rhombohedral K3Au3Sb2 [R-3m, no. 166] / GGA-PBE / ρ 6.21 g/cc / energy relative to competing phases -61 meV per atom / cohesive energy Ec 2.61 eV atom⁻¹
orthorhombic NaMnBr4 [Fdd2, no. 43] / r2SCAN+U / largest atomic magnetic moment 4.01 Bohr magnetons / saturation magnetization 0.27 T / ferromagnetic stabilization energy relative to the lowest competing magnetic order 10 meV per magnetic atom
orthorhombic Rb2NiP2 [Cmcm, no. 63] / HSE / calculated band gap Eg 1.86 eV
tetragonal Rb2(N3)Br [I4/mmm, no. 139] / r²SCAN / r2SCAN high-frequency relative permittivity 2.55
ScO(OH)·H2O [P21], element: O / r²SCAN / average screening contribution to the O 1s shift 2.68 eV
orthorhombic CaYInTe3 [Imm2, no. 44] / GGA-PBE / average volume per atom 33.4 Å3/atom
tetragonal NdOs4B4 [P42/n, no. 86] / r2SCAN+rVV10 / highest plasma frequency ωp in any direction 2.12 eV / maximum-to-median ratio of the three principal plasma frequencies 1.1
tetragonal Sc2BiO4Br [P4/mmm, no. 123] / GGA-PBEsol / me* 0.84 m0
BaTaN2 [P4/nmm] / r²SCAN / magnetic moment 0.10 μB/atom
cubic Cs2LiSbI6 [Fm-3m, no. 225], +1.5% (001) biaxial strain, out-of-plane dimension fixed / SevenNet-0 (machine-learned potential) / lowest optical-branch frequency at the BZ center (negative for an imaginary mode) -63.24 cm⁻¹
trigonal NbVI6 [P-31m, no. 162] / r2SCAN+rVV10 (remark: the magnetic order is undecided) / largest atomic magnetic moment 2.45 Bohr magnetons / saturation magnetization 0.00 T / ferromagnetic stabilization energy relative to the lowest competing magnetic order -1 meV per magnetic atom
NaCl-type SrSe / PBE+D3 / average volume per atom 30.7 Å3/atom [experiment: volume 30.23 Å³/atom (diffraction)]
perovskite KCuF3 [I4/mcm, no. 140] / r²SCAN / average volume per atom 13.3 Å3/atom [experiment: volume 13.49 Å³/atom (diffraction)]
fluorite CdF2, uniaxial strain ∥ [001]: -1% / GGA-PBE / calculated minimum direct energy gap 3.434 eV [experiment: unstrained CdF2 (Fm-3m): smallest direct gap 8.4 eV]
orthorhombic SrMg4Ge [Cmcm, no. 63] / phonons alone in r2SCAN, at 300 K / electron MFP at room temperature from r²SCAN 14.3 nm
tetragonal TaRh2Ir [I4/mmm, no. 139] / r²SCAN / E_f -0.53 eV atom⁻¹
HgZn2STe2 [P3m1] / Stillinger-Weber (force field) / lowest optical-branch frequency at the BZ center (negative for an imaginary mode) 41.86 cm⁻¹
half-Heusler ScNiSb [F-43m, no. 216], under biaxial strain of +1% in the (111) plane / GGA-PBEsol (remark: doubtful: the gap is so narrow that the bands may be inverted) / directionally averaged hole effective mass (harmonic mean) 0.356 m0
cubic Ac2ZnTiO6 [Fm-3m, no. 225] / r2SCANh / calculated band gap Eg 4.28 eV
tetragonal NaLi2Be2H7 [I4/mmm, no. 139] / r²SCAN / ρ 1.19 g/cc / energy relative to competing phases 142 meV per atom / cohesive energy Ec 2.52 eV atom⁻¹
antifluorite K2O / the Bethe-Salpeter equation (on r2SCAN's bands) / BSE binding energy of the lowest singlet exciton 0.774 eV / energy offset ΔE of the lowest optically bright exciton from the lowest singlet state 0.000 meV / total oscillator strength of the lowest bright exciton 3.17 per nm³ / polarization-maximized oscillator strength of the lowest bright excitonic transition 3.2 per nm³
TiH2 [P42/mnm] / r²SCAN / average volume per atom 8.2 Å3/atom [experiment: TiH2 (Fm-3m): volume 7.42 Å³/atom (diffraction)]
rhombohedral Ti2MnFeCo4 [R-3m, no. 166], transition: Curie / PBE linear response, Monte Carlo / Curie point from linear-response theory 1129 K
orthorhombic SrPbPI [Pmm2, no. 25] / PBE+D3(BJ) / lowest optical-branch frequency at the BZ center (negative for an imaginary mode) -30.80 cm⁻¹